Simulation summary

Calculations on Sc2RuIn3 (space group P63/mmc) with DFT (r2SCAN) yield a 3d-projected electron count per Sc site in the occupied bands of 1.7, a Sc 3d-band center vs. EF (occupied states) of -1.40 eV, a 4d-projected electron count per Ru site in the occupied bands of 7.5, a Ru 4d-band center vs. EF (occupied states) of -1.71 eV, a 5s-projected electron count per In site in the occupied bands of 1.0 and an In 5s-band center vs. EF (occupied states) of -6.30 eV.
Calculations on cadmium monoxide (space group P63/m) with GAM yield a ΔHf of -0.88 eV atom⁻¹. Measurements on CdO (Fm-3m) find a formation enthalpy of -1.339 eV/atom (298 K, Kubaschewski thermochemical tables).
With r2SCAN-L, we obtain for Hf2Al (space group Cmcm) (remark: doubtful: it includes the strain energy of another functional's geometry) a ΔHf of -0.24 eV atom⁻¹.
With DFT (r2SCAN), we obtain for RbHgRhF6 (space group P312) an E_above_hull of 6 meV per atom, an E_coh of 3.37 eV atom⁻¹, a density ρ of 4.91 g/cm^3 and an energy of formation including the spin-orbit interaction of -2.043 eV atom⁻¹.
Calculations on monolayer InSe supported on ZrSiS with r2SCAN+rVV10 yield a work of adhesion W_adh for rigid separation of 0.290 J/m2, an interlayer distance of 3.09 Å, a contact work function of 4.83 eV and a shift of the vacuum level caused by the 2D overlayer of -0.0525 eV.
Calculations on a Si substitutional on Ga complexed with interstitial H in gallium mononitride with hybrid DFT (HSE06) yield a (2+/0) charge transition level above the VBM of 2.32 eV and a (2+/0) charge transition level below the CBM of 0.88 eV.
Calculations on MgAu2In (space group Pm) with DFT (r2SCAN) yield an Au 5d PDOS at EF (states/eV/Au atom) of 0.065, an In 5s PDOS at EF (states/eV/In atom) of 0.14 and an In 5p PDOS at EF (states/eV/In atom) of 0.38.
Calculations on BaMgZnGa2 (space group C2) with MACE-MPA-0 (machine-learned potential) yield an incompressibility of 37 GPa.
Calculations on ordered AgZnAl0.5Ga0.5Te3 (space group P1) with DFT (LDA) yield a V/N of 28.7 A^3/atom.
With HSE06 with spin–orbit coupling, we obtain for the interface of Si0.1875Ge0.8125 with Si (substrate: Si0.25Ge0.75(001)) a conduction band offset ΔEc (positive if lower in Si0.1875Ge0.8125) of -0.763 eV, a valence band offset ΔEv (positive if lower in Si) of 0.458 eV, a calculated band gap of Si0.1875Ge0.8125 of 0.932 eV and a calculated band gap of Si of 0.627 eV.
With AFQMC, we obtain for ordered Ga0.5Al0.5P0.25As0.75 (space group Cm) an E_coh of 3.741 eV atom⁻¹.
Calculations on Ag2NaTa3O9 (space group P-3m1) with r2SCAN+D3(BJ)-ATM yield a V/N of 12.3 A^3/atom.
Calculations on Ta4Mo3Ir (space group Pmmm) with HISS yield a density of states within about 0.4 eV of the Fermi energy of 0.409 states/eV per atom.
Calculations on Pr2Pd3P4 (space group P-4m2) with DFT (r2SCAN) yield a rigidity modulus of 61 GPa and a Young's modulus E of 157 GPa.
With GW (G0W0@r2SCAN), we obtain for diamminemagnesium chloride (space group Imma) a calculated band gap Eg of 8.30 eV.
With DFT (r2SCAN), we obtain for Mg3Cu4Al7 (space group C2/m) a calculated band gap Eg of 0.00 eV.
With r2SCAN+rVV10, we obtain for K2PbUTe4 (space group P2/m) a magnetic moment per atom of 0.00 Bohr magnetons per atom.
With DFT (r2SCAN), we obtain for NaCaSiO3(OH) (space group P21) (remark: signs depend on the cell's orientation) a piezoelectric polarisation per unit strain, e34 of 0.04 C/m² and a piezoelectric polarisation per unit strain, e36 of 0.09 C/m².
With DFT (r2SCAN), we obtain for the (010) surface of Ti3SiO (space group Cmcm) a γ_surf of 2.03 J/m2.
With hybrid DFT (HSE06), we obtain for the (0001) surface plane of BiSbTe3 (space group R3m) (terminated by Te over Sb, from the bulk band edges) an E_vac − E_CBM of 4.28 eV.
With DFT (r2SCAN), we obtain for CaPdAl4 (space group Cmcm) a CIELAB lightness of 83, a CIELAB a* (+ red, − green) of 2, a b* of 0.00 and a chroma C* of 2.
Calculations on ordered Zr0.5Ti0.5O2 (space group P2/c) with r2SCAN with the gap of HSE06, with independent particles yield an optical constant k of the film at 365 nm of 0.00 and an optical constant n of the film at a wavelength of 365 nm of 2.42.
With DFT (r2SCAN), we obtain for Mg3MoO6 (space group R3) (at 300 K) a frequency at 50% cumulative lattice thermal conductivity for 100 nm grains of 101 cm⁻¹ and a frequency at 90% cumulative lattice thermal conductivity for 100 nm grains of 270 cm⁻¹.
With PBE0, we obtain for a F substitutional on O complexed with an Y substitutional on Hf in hafnon (hafnium(IV) silicate) (remark: the host may rearrange around F_O–Y_Hf(-2); the host may rearrange around F_O(-1)) a binding energy for (F_O–Y_Hf)′′ formed from F_O′ + Y_Hf′ (positive = bound) of -0.11 eV.
Calculations on C11H10N2O2S2 (space group P-1) with DFT (r2SCAN) yield a r²SCAN bandgap excluding SOC of 2.55 eV.
With DFT (r2SCAN), we obtain for K2AgInF6 (space group R-3) an n-type DOS effective mass of 0.52 m₀, an effective density of states for electrons at T = 300 K of 9.5e+18 cm^-3, an energy separation between the two lowest conduction bands of 4.22 eV, a hole effective mass mh* of 3.9 m₀, a DOS effective mass m*_DOS (holes) of 15 m₀ and a VB effective density of states at 300 K of 1.4e+21 cm^-3.
Calculations on Li2MgPaTe4 (space group P2/m) with r2SCAN+rVV10 yield a nearest-neighbour Li–Te distance of 2.97 Å, a nearest-neighbour Mg–Te distance of 2.97 Å and a nearest-neighbour Pa–Te distance of 3.04 Å.
Calculations on RbMgAlCl6 (space group P-31c) with r2SCAN+rVV10 shifted to the HSE06 gap yield a long-wavelength refractive index of 1.63, an optical permittivity ε_opt of 2.67, a refractive index at 589 nm of 1.65, a long-wavelength Δn of 0.004, a refractive-index anisotropy at 589 nm of 0.004 and an Abbe number Vd of 52.
Calculations on antisite P on the Ga sublattice in gallium monophosphide with hybrid DFT (HSE06) yield a (2+/+) charge transition level above the VBM of 1.05 eV, a (2+/+) charge transition level below the CBM of 1.21 eV, a (+/0) charge transition level above the VBM of 1.38 eV, a (+/0) charge transition level below the CBM of 0.89 eV, a (0/−) charge transition level above the VBM of 1.95 eV and a (0/−) charge transition level below the CBM of 0.31 eV.
With DFT-PBEsol, we obtain for Mg2HgZn2S5 (space group I-4m2) (at 1.5 GPa) a softest optical mode frequency at q = 0 (negative if unstable) of 31.88 cm⁻¹, an average electronic part of the relative permittivity of 5.777, an orientationally averaged refractive index in the long-wavelength limit of 2.404 and a refractive index difference ne − no of -0.074.
With r2SCAN with spin–orbit coupling, we obtain for Mg2Co12P7 (space group P-6) a spin-only magnetisation of 0.20 T.
Calculations on holes in Ag3In(AsO4)2 (space group C2/m) with HSE06 with spin–orbit coupling yield a Seebeck coefficient at 600 K and a carrier concentration of 1e+18 cm⁻³ of 772 uV/K, a Seebeck coefficient at 600 K and a carrier concentration of 1e+19 cm⁻³ of 573 uV/K, a Seebeck coefficient at 600 K and a carrier concentration of 1e+20 cm⁻³ of 375 uV/K and a Seebeck coefficient at 600 K and a carrier concentration of 1e+21 cm⁻³ of 177 uV/K.